With DFT (PBEsol), we obtain for cuprite (red copper oxide) (-1.5% equibiaxial strain in (001)) (remark: without LO-TO splitting) a highest zone-center phonon of 669 cm-1. In experiments on unstrained Cu2O (cuprite, Pn-3m), the highest zone-centre phonon is 605 cm⁻¹ (single crystal, infrared reflectance with Kramers-Kronig transformation).

Calculations on rock-salt cadmium monosulfide (Fm-3m) with DFT (PBEsol) (remark: without LO-TO splitting) yield a highest zone-center phonon of 143 cm-1. As measured, CdS (F-43m) has a highest zone-centre phonon of 246 cm⁻¹ (film, 4.1 nm, 100 K, in situ resonant Raman).

With PET-OMat-S (machine-learned potential), we obtain for IrPtNiAl3 (P4mm) (remark: without LO-TO splitting) a highest zone-center phonon of 377 cm-1.

Calculations on Zn<sub>2</sub>Na (Fd-3m) with DFT-LDA (remark: without LO-TO splitting) yield a highest zone-center phonon of 213 cm-1.

With HSE06 hybrid DFT, we obtain for Sr2AuSb (Fm-3m) (remark: without LO-TO splitting) a highest zone-center phonon of 118 cm-1.

Calculations on CdMg2N2 (P-3m1) with CHGNet 0.3.0+D3(BJ) (machine-learned potential) (remark: without LO-TO splitting) yield a highest zone-center phonon of 451 cm-1.

Calculations on ReScK<sub>2</sub>O<sub>6</sub> (P4mm) with r2SCAN meta-GGA (remark: without LO-TO splitting) yield a highest zone-center phonon of 882 cm-1.

With DFT (PBEsol), we obtain for rock-salt LaAs (Fm-3m) (remark: without LO-TO splitting) a highest zone-center phonon of 128 cm-1.

With DFT (PBEsol), we obtain for RuPdGe (F-43m) (remark: without LO-TO splitting) a highest zone-center phonon of 256 cm-1.

With DFT (PBEsol), we obtain for Ag3VSe4 (I-43m) (remark: without LO-TO splitting) a highest zone-center phonon of 262 cm-1.

With DFT (PBEsol), we obtain for MoWCSi (Pmm2) (remark: without LO-TO splitting) a highest zone-center phonon of 565 cm-1.

Calculations on BiMgHg (P4/nmm) with SevenNet-0 (machine-learned potential) (remark: without LO-TO splitting) yield a highest zone-center phonon of 190 cm-1.

With r2SCAN+rVV10, we obtain for ZnTl<sub>2</sub>Te<sub>2</sub> (Ibam) (remark: without LO-TO splitting) a highest zone-center phonon of 183 cm-1.

With PET-OMAD-S (machine-learned potential), we obtain for perovskite KMgF3 (Pm-3m) (remark: without LO-TO splitting) a highest zone-center phonon of 469 cm-1. In experiments on it, the highest zone-centre phonon is 457 cm⁻¹ (at room temperature, by far-infrared reflectivity, on a single crystal).

Calculations on Mo<sub>2</sub>TiTa (P2/m) with MACE-MPA-0 (machine-learned potential) (remark: without LO-TO splitting) yield a highest zone-center phonon of 241 cm-1.

Calculations on L12 Rh<sub>3</sub>Ta (Pm-3m) with DFT (PBEsol) (remark: without LO-TO splitting) yield a highest zone-center phonon of 229 cm-1.